Calculated properties

- Zr4InC3 (P6_3/mmc): DFT (r2SCAN) unscreened free-carrier plasma energy ħω_p 3.09 eV, minimum unscreened ħω_p over polarizations 1.64 eV, lowest bulk plasmon energy 15.85 eV, total solar absorptance of an opaque surface 49 %, luminous transmittance of a 10 nm thick film 26 %, hyperbolic window width 0.00 eV
- Ta5Ti3Si8 (Cm): DFT (r2SCAN) electronic density of states near the Fermi level (within about 0.4 eV) 0.479 states/eV per atom, E_mix (ref. TiSi and TaSi, both Pnma) -21.48 meV/atom
- Pd8AuSn2 (C2/m), (100) surface, 13.3 Å film: DFT (LDA) (remark: doubtful: it includes the strain energy of another functional's geometry) surface energy 1.7 J m-2
- Ca2CuO3 (Immm): revPBE rigidity modulus μ of the isotropic aggregate 55.6 GPa, orientation-averaged Young's modulus 141 GPa, Poisson's ratio (polycrystalline average) 0.270, C11 163 GPa, C12 24.4 GPa, C13 41.7 GPa
- CuCo5O8 (R-3m): r²SCAN+U electron band mass 2.50 m_e
- SrZnSi (I41md): DFT (r2SCAN) formation energy per atom -0.4 eV per atom
- NaTlBeI4 (P2_1/m): r²SCAN+rVV10 V_zz(Na) 0.41 ×10²¹ V/m², sodium electric field gradient (EFG) asymmetry parameter 0.53, modulus of the sodium nuclear quadrupole coupling e²Qq/h 1.02 MHz, highest-frequency Na NQR line 0.534 MHz, V_zz(Tl) -5.11 ×10²¹ V/m², thallium electric field gradient (EFG) asymmetry parameter 0.12
- ordered Ba1.5Sr0.5Sn (Ibam), at 300 K: DFT (r2SCAN) median phonon MFP for thermal transport 5.8 nm, median phonon group velocity (heat-carrying modes) 1.3 km/s, κ-weighted median phonon relaxation time 4.5 ps
- C14H8Br2 (P2_1): r²SCAN+rVV10 shifted to the HSE06 gap RI (long-wavelength limit) 1.99, ε_inf 3.97, n at 589 nm 2.10, double refraction at long wavelengths 0.513, birefringence (λ = 589 nm) 0.633, Abbe's number 11
- Au8Sn2Bi (C2/m), Mössbauer signal from 119Sn nuclei: DFT (r2SCAN) Sn IS vs. CaSnO3 or SnO2 2.24 mm/s, quadrupole splitting ΔE_Q of Sn 0.54 mm/s, V_zz(Sn) -5.89 ×10²¹ V/m², tin electric field gradient (EFG) asymmetry parameter 0.86
- MgO, O self-interstitial (O(i)): r²SCAN with HSE06 band edges (remark: further charges may be stable) zero-phonon line for hole capture in charge state -2 4.98 eV, reorganisation energy λ for hole capture by a centre of charge -2 2.13 eV, avg. phonon energy (h⁺ capture at q = -2) 41 meV, lower bound on the Huang–Rhys factor S for hole capture in charge state -2 51.5, classical barrier height E_b for nonradiative h⁺ capture at q = -2 0.95 eV, vertical emission energy for radiative hole capture by the -2 state 2.85 eV
- UGeCl6 (R-3): r²SCAN+U n(Cl 3p) per atom summed over filled states 5.3, centroid of the occupied Cl 3p PDOS (E_VBM = 0) -2.92 eV
- ordered AlP0.75As0.25 (P-4m2), +1% biaxial strain in the (001) plane: hybrid DFT (HSE06) lowest ω_opt(Γ) (< 0 if imaginary) 103.7 cm⁻¹
- CsNdNb2O7 (Pmc2_1): DFT (r2SCAN) highest longitudinal piezoelectric constant e 1.66 C/m², effective d_33 along the optimum direction 10.1 pC/N, largest shear piezoelectric strain coefficient 21.3 pC/N, magnitude of the hydrostatic piezoelectric coefficient d_h 4.2 pC/N, maximum longitudinal g coefficient 38.6 mV m/N, square of the maximum thickness-mode electromechanical coupling factor 5.6 %
- BaAg2HfS4 (I222): r²SCAN+rVV10 ratio of bulk modulus to shear modulus 2.99, longitudinal wave speed c_L 3.34 km/s, sound velocity v_T (shear mode) 1.60 km/s, mean sound velocity v_m 1.80 km/s, Debye temperature θ_D 185 K, amorphous limit of the lattice thermal conductivity 0.43 W/m-K
- LiY2AgSe4 (P2/m): DFT (r2SCAN) energy above the hull (EAH) 22 meV/atom, E_coh 4.53 eV per atom, ρ 5.31 g/cm^3
- antifluorite Mg2Sn (Fm-3m): optB86b-vdW rigidity modulus μ of the isotropic aggregate 29.8 GPa, orientation-averaged Young's modulus 72.6 GPa, Poisson's ratio (polycrystalline average) 0.216, C11 76.2 GPa, C12 25.8 GPa, C13 25.8 GPa [experiment: shear modulus = 34.2 GPa (single crystal, isotropic average of measured single-crystal elastic constants), C11 = 82.4 GPa, C12 = 20.8 GPa]
- rock-salt MgSe (Fm-3m): hybrid DFT (HSE06) theoretical lowest direct bandgap 3.526 eV [experiment: MgSe (zincblende, F-43m): band gap = 4.0 eV]
- BiCl3 (P-31m): r²SCAN+rVV10 valence-band hole effective mass within the ab plane 1.9 m_e, c-axis hole effective mass 1.2 m_e
- Ba3EuTa2O9 (P-3m1): DFT (r2SCAN) size of the spin moment per europium atom with spin-orbit interaction included 6.41 Bohr magnetons, net μ_spin (SOC) 6.95 μB per formula unit
- LiCrBr4 (P2/m): vdW-DF-C09 orientationally averaged effective hole mass (harmonic average) 1.307 m_e, arithmetic mean of the Voigt and Reuss shear moduli 15.88 GPa, VRH Young's modulus 39.22 GPa, largest atomic spin magnetic moment 3.072 Bohr magnetons, polycrystalline Poisson's ratio ν (Hill average) 0.234
- RuO4 (C2/c), at 6 GPa: HSE06+BSE lowest dipole-allowed exciton energy 2.947 eV
- Ca6TiO8 (Fm-3m): DFT (r2SCAN) c_V(298 K) 0.728 kJ/(kg K)
- Co5Al6(0 1 1) slab (Immm), top layer Al, then Co and Al: DFT (r2SCAN) mean tensile surface stress (τ_11 + τ_22)/2 0.8 N/m